Calculated properties

SrMnSbO6 (P312) by r2SCAN+U → constant-volume heat capacity at 50 K 33.3 J/(mol K), constant-volume heat capacity at 100 K 74.7 J/(mol K), constant-volume heat capacity at 200 K 137.7 J/(mol K), constant-volume heat capacity at 298 K 172.8 J/(mol K), constant-volume heat capacity at 600 K 208.8 J/(mol K), constant-volume heat capacity at 1000 K 218.7 J/(mol K)
LaCoNi2 (R-3m) by DFT-r2SCAN → E_hull 42 meV/atom, cohesive energy of the solid 4.66 eV/atom, density of states at the Fermi level 0.63 per eV per atom, γ_bare 5.92 mJ/(mol K²), theoretical density 7.43 g/cm^3
YSc3O6 (Ia-3) by DFT-r2SCAN → equilibrium volume at room temperature 12.75 A^3/atom, density at room temperature 4.16 g/cm^3, bulk modulus without zero-point or thermal effects 175 GPa, bulk modulus at 0 K 171 GPa, bulk modulus at room temperature 169 GPa, Cp(300 K) 196 J/(mol K)
Pd8Si2Sb (C2/m) by DFT-r2SCAN → E_hull 8 meV/atom, cohesive energy of the solid 4.62 eV/atom, density of states at the Fermi level 0.38 per eV per atom, γ_bare 10.0 mJ/(mol K²), theoretical density 10.16 g/cm^3, formation energy with SOC -0.555 eV/atom
Ti3Te7 (C2/m) by PET-MAD, harmonic, on a structure that the potential relaxed and DFT didn't → upper-to-lower edge frequency ratio of the lowest phonon band gap (machine-learning potential, 1 if no gap) 1, ZPE (MLIP) 22.4 meV/atom, harmonic lattice entropy at 298 K from ML force field phonons 421 J/(mol K)
Sc3SnSe2 (Immm) by DFT-r2SCAN → E_hull 51 meV/atom, cohesive energy of the solid 4.84 eV/atom, density of states at the Fermi level 0.37 per eV per atom, γ_bare 5.28 mJ/(mol K²), theoretical density 5.14 g/cm^3, formation energy with SOC -1.438 eV/atom
InAl4P5 (I-4) by r2SCAN+rVV10, quasi-harmonic to first order, at constant pressure, with the electrons' part, if any → CP (r²SCAN, T = 300 K) 209 J/(mol K)
CaAuGa (Imm2) by DFT-r2SCAN → E_hull 0.0 meV/atom, cohesive energy of the solid 3.56 eV/atom, density of states at the Fermi level 0.46 per eV per atom, γ_bare 3.27 mJ/(mol K²), theoretical density 7.95 g/cm^3, formation energy with SOC -0.792 eV/atom
Rb6CeCl8 (Fm-3m) by r2SCAN+U → E_hull 48 meV/atom, density of states at the Fermi level 0.41 per eV per atom, γ_bare 14.4 mJ/(mol K²), theoretical density 2.64 g/cm^3
Mo3Cu (Pm-3n) by PBEsol+DMFT → γ 7.480 mJ/(mol K²)
ScZn12 (I4/mmm) by DFT-r2SCAN → constant-volume heat capacity at 50 K 117 J/(mol K), constant-volume heat capacity at 100 K 230 J/(mol K), constant-volume heat capacity at 200 K 295 J/(mol K), constant-volume heat capacity at 298 K 311 J/(mol K), constant-volume heat capacity at 600 K 321 J/(mol K), constant-volume heat capacity at 1000 K 322 J/(mol K)
Mn2P (dimanganese phosphide) (I4/mcm) by PBEsol+DMFT → γ 15.222 mJ/(mol K²); vs measured: Mn2P (P-62m): Sommerfeld coefficient 23.7 mJ/(mol K²) (by adiabatic calorimetry)
Co2Pt, (110) thin film, ~7 Å thick ({100} of the parent cubic lattice) by PBEsol+DMFT → γ 57.06 mJ/(mol K²)
Ca2Zr7O16 (R-3) by DFT-r2SCAN → equilibrium volume at room temperature 12.55 A^3/atom, density at room temperature 5.16 g/cm^3, bulk modulus without zero-point or thermal effects 185 GPa, bulk modulus at 0 K 180 GPa, bulk modulus at room temperature 177 GPa, Cp(300 K) 490 J/(mol K)
glassy Hf0.85Al0.15O1.57N0.23 by r2SCAN+rVV10 (remark: a learned potential made the glass) → phonon contribution to the entropy at room temperature 2.37 k_B per atom, phonon zero-point energy 70.6 meV/atom
CaPtO3 (Cmcm) by PET-OMAD-S (machine-learned potential) → orientation-averaged linear thermal expansion coefficient αL(300 K) 7.956 10⁻⁶/K, mode-averaged Grüneisen parameter at room temperature 1.332, heat capacity at constant pressure (300 K) 96.40 J/(mol K), S(298.15 K) 92.35 J/(mol K); vs measured: Grüneisen parameter 1.16 (291 K, expansion and compression by neutron powder diffraction)